Computed values

semi-Heusler MnCuSb by r2SCAN → CIE L* 75, a* coordinate in CIELAB color space 1, b* value -6, CIELAB chroma C* 7
Rb2PbPuBr8 [P2/m] by r²SCAN+U → Rb 4p electron count per atom (filled states) 6.0, DOS-weighted average of E − E_VBM over occupied Rb 4p states -9.59 eV, Pb 6s electron count per atom (filled states) 2.0, DOS-weighted average of E − E_VBM over occupied Pb 6s states -6.51 eV, Pb 6p electron count per atom (filled states) 1.3, Pu 6d electron count per atom (filled states) 2.2
monoclinic Lu₂O₃ by r2SCAN → α_e 2.86, electron polaron stabilization energy 183 meV, e⁻ polaron eff. mass 1.8 mₑ, hole Fröhlich coupling constant 5.56, mean energy of the longitudinal polar phonons 62 meV
Ru₃Ir₂Co₂ [R3̄m] by r2SCAN → lattice constant a 2.663 Å, cell parameter along the c axis 44.93 Å, density 14.54 g/cm³, average nearest-neighbour interatomic distance 2.604 Å
La2BiO2 [I4/mmm], (101) surface, ending in half a plane of Bi over O by r2SCAN → mean tensile surface stress (τ_11 + τ_22)/2 0.4 N/m
ScNi₄Al [Cmmm] by BEEF-vdW → frequency of the lowest Γ-point optical mode (negative values denote imaginary frequencies) 76.50 cm-1
Pnma Ni2Si(100) on Im-3m W(110), fit 2 by r²SCAN+rVV10 → interfacial work of separation 4.80 J/m2, closest atomic contact across the interface 2.35 Å, contact potential -0.393 eV
Ni₄IrSn [C2/m], 119Sn Mössbauer spectrum by r2SCAN → Sn isomer shift relative to CaSnO₃ or SnO₂ 1.23 mm/s, QS(Sn) -0.41 mm/s, electric field gradient V_zz at Sn 4.94 ×10²¹ V/m², EFG asymmetry parameter η at the Sn site 0.04
Fe3Sn [P63/mmc] by vdW-DF2 → mean density of states in a window of roughly ±0.4 eV centred on E_F 0.643 states/eV per atom, spin polarization near the Fermi level -19.24 %, maximum spin magnetic moment on a single atom 2.296 μB; vs lab value: ordered moment 2.27 μB (single crystal, for Fe, 2 K, SQUID saturation magnetisation per Fe)
Zr₄SnSbN₂ [P6̄m2] by r2SCAN → Zr 4d electron count per atom (filled states) 2.9, zirconium 4d band centre (filled states only, Fermi level at zero) -3.01 eV, Sn 5s electron count per atom (filled states) 1.4, tin 5s band centre (filled states only, Fermi level at zero) -7.83 eV, Sn 5p electron count per atom (filled states) 2.8, tin 5p band centre (filled states only, Fermi level at zero) -3.11 eV
3R-CuInO₂ by optB86b-vdW → calculated band gap 0.4 eV
(100) Ba₂CaSeO₆ surface [Fm3̄m], O termination above 2 Ba, from the bulk band edges by HSE06 → VBM depth below vacuum 4.9 eV
CaAgGaTe₃ [Cm] by PBEsol → frequency of the lowest Γ-point optical mode (negative values denote imaginary frequencies) 17.88 cm-1
C₁₈H₂₈Cl₂F₁₀P₂Pd [P1̄] by r²SCAN+rVV10 → ΔE_hull 219 meV atom⁻¹, atomization energy per atom 4.24 eV atom⁻¹, density 1.84 g/cm³
MnOF [Imma], calculated at 300 K by r²SCAN+U → frequency below which phonons contribute 50% of κ_L 89 cm-1, frequency below which phonons contribute 90% of κ_L 300 cm-1
V₄Fe₃Ru [P4/mmm] by r2SCAN → fractional change in magnetic moment per fractional change in volume 3.89, bulk modulus B 155 GPa